{"compound": "Na3MgRu2O6", "space_group": "P-1", "method": "DFT-r2SCAN", "average ruthenium spin moment with its induced spin polarisation included [Bohr magnetons]": 0.50}
{"compound": "Ni5CeB2", "space_group": "Immm", "method": "DFT-r2SCAN", "Ce 5d orbital occupancy per atom": 2.7, "barycentre of the filled part of the Ce 5d band referenced to the Fermi energy [eV]": -3.20, "Ce 4f orbital occupancy per atom": 1.0, "barycentre of the filled part of the Ce 4f band referenced to the Fermi energy [eV]": -1.20, "Ni 3d orbital occupancy per atom": 8.8, "barycentre of the filled part of the Ni 3d band referenced to the Fermi energy [eV]": -2.37}
{"compound": "Ru5FeTa2B2", "space_group": "P4/mbm", "method": "DFT-r2SCAN", "Ta 5d orbital occupancy per atom": 3.7, "barycentre of the filled part of the Ta 5d band referenced to the Fermi energy [eV]": -3.14, "Fe 3d orbital occupancy per atom": 6.4, "barycentre of the filled part of the Fe 3d band referenced to the Fermi energy [eV]": -3.62, "Ru 4d orbital occupancy per atom": 7.3, "barycentre of the filled part of the Ru 4d band referenced to the Fermi energy [eV]": -3.16}
{"compound": "Ga13Co4(11-1) slab", "space_group": "C2/m", "method": "DFT-r2SCAN", "remark": "on (11−1), next to Co and Ga", "DFT-r2SCAN reaction barrier for N2 dissociation from the adsorbed molecular precursor [eV]": 3.38, "adsorption energy ΔE_ads of N2 dissociated into neighboring fragments, calculated with r2SCAN [eV]": 0.82, "r2SCAN transition-state energy for N2 dissociation [eV]": 2.329}
{"compound": "lanthanum selenite (La2(SeO3)3)", "space_group": "Pnma", "system": "carbon incorporated on the oxygen sublattice, on the 8d position, fractional coordinates 0.06, 0.66, 0.76", "method": "r2SCAN with HSE06 band edges", "remark": "further charges may be stable", "zero-phonon line for electron capture in charge state +1 [eV]": 2.85, "structural relaxation energy after a defect of charge +1 captures an electron [eV]": 0.98, "avg. phonon energy (e⁻ capture at q = +1) [meV]": 68, "classical activation energy for non-radiative electron capture by a centre of charge +1 [eV]": 0.90, "luminescence band maximum for radiative capture of an electron by the defect with charge +1 [eV]": 1.87, "spectral width of the emission at T = 300 K (e⁻ capture, initial q = +1) [eV]": 0.65}
{"compound": "tetragonal YC2", "space_group": "I4/mmm", "system": "-2% biaxial strain in the (001) plane", "method": "DFT-r2SCAN", "cell volume per atom [A^3/atom]": 13.4, "experiment": "unstrained YC2 (I4/mmm): volume 13.95 Å³/atom (diffraction)"}
{"compound": "α-quartz silica", "system": "pair made of an oxygen vacancy defect and an oxygen vacancy defect", "method": "DFT-HSE06", "remark": "v_O–v_O(+4) may not be converged; v_O–v_O(+2) may not be converged", "charge-state transition level (+4/+2) referenced to the VBM [eV]": 2.29, "charge-state transition level (+4/+2) under the CBM [eV]": 5.49}
{"compound": "MgSO4·H2O", "space_group": "C2/c", "system": "hydrogen vacancy defect", "method": "r2SCAN with HSE06 band edges", "zero-phonon line for electron capture in charge state 0 [eV]": 5.87, "luminescence band maximum for radiative capture of an electron by the defect with charge 0 [eV]": 4.47, "spectral width of the emission at T = 300 K (e⁻ capture, initial q = 0) [eV]": 0.94}
{"compound": "Bi2Sn2O7", "space_group": "Cc", "method": "DFT-r2SCAN", "second-order elastic constant C46 [GPa]": -4.1}
{"compound": "Al2Cu4La", "space_group": "Pnma", "method": "DFT (LDA)", "calculated density [g/cm³]": 7.08, "E_compound − E_competing phases [meV/atom]": 14, "electronic density of states at the Fermi level N(E_F) [per eV per atom]": 0.35}
{"compound": "ScInP2O8", "space_group": "I-4m2", "method": "DFT-r2SCAN", "bulk-to-shear modulus ratio": 2.17, "longitudinal wave velocity [km/s]": 7.73, "S-wave velocity V_S [km/s]": 4.13, "Debye velocity [km/s]": 4.62, "Debye characteristic temperature [K]": 623, "minimum lattice thermal conductivity κ_min [W/m·K]": 1.8}
{"compound": "C6H6N2O", "space_group": "P2_1/c", "method": "r2SCAN+rVV10", "heat of formation [eV atom⁻¹]": -0.19}
{"compound": "AlY3Se6", "space_group": "Cmc2_1", "method": "DFT-r2SCAN", "ε_elec from r2SCAN": 6.57}
{"compound": "Hf6As2S", "space_group": "C2/m", "method": "DFT-r2SCAN", "small-sphere absorption in water over the 400–700 nm range [μm²/μm³]": 14, "small-sphere absorption in water over the 700–1350 nm range [μm²/μm³]": 5.1}
{"compound": "CaAg3Al5", "space_group": "Cmcm", "method": "DFT-r2SCAN", "reflectivity at 450 nm [%]": 65, "reflectivity at 550 nm [%]": 63, "reflectivity at 633 nm [%]": 64, "reflectivity at 650 nm [%]": 64}
{"compound": "ZrHf2S6", "space_group": "C2/m", "method": "r2SCAN+rVV10", "E_coh with spin-orbit coupling [eV atom⁻¹]": 5.89}
{"compound": "α-Mg3Sb2(0001) with a hexagonal tungsten diselenide (0001) overlayer", "method": "r2SCAN+rVV10", "ideal work of separation [J/m2]": 0.407, "minimum atom–atom distance between film and substrate [Å]": 2.88, "potential step due to the interface dipole [eV]": 0.760}
{"compound": "Ga8FeLu2", "space_group": "P4/mmm", "method": "DFT-r2SCAN", "largest sphere-integrated spin magnetisation [Bohr magnetons]": 1.95}
{"compound": "C6H5NO7PbS", "space_group": "P-1", "method": "r2SCAN+rVV10 shifted to the HSE06 gap", "refractive index n at 35° from [010] (λ = 589 nm)": 1.67, "refractive index n at 45° from [100] (λ = 589 nm)": 1.98, "RI at 589 nm (19° from the c axis)": 2.52}
{"compound": "LaCoGe", "space_group": "I41md", "method": "DFT-PBEsol", "bulk elastic modulus [GPa]": 101}
{"compound": "CsW3Br3Cl4", "space_group": "P-31c", "system": "at 300 K", "method": "r2SCAN+U+rVV10", "50% thermal conductivity accumulation frequency at 100 nm grain size [1/cm]": 16, "90% thermal conductivity accumulation frequency at 100 nm grain size [1/cm]": 36}
{"compound": "HfCoLi4O6", "space_group": "C2", "method": "r2SCAN+U", "hole mass along the b-axis [m₀]": 4.6, "hole effective mass at 7° from [101] [m₀]": 4.8, "hole effective mass at 7° from [10−1] [m₀]": 7.6}
{"compound": "AgNi3Ca2As4", "space_group": "P-4m2", "method": "DFT-r2SCAN", "imaginary part of the dielectric constant due to interband transitions at 3 eV": 9.4, "imaginary part of the dielectric constant due to interband transitions at 5 eV": 7.6}
{"compound": "PbCrO(BO3)", "space_group": "Pnma", "system": "(001) surface, ending in Pb over B, 2 O and O, from the bulk band edges", "method": "DFT-HSE06", "surface ionization potential (IP) [eV]": 4.54}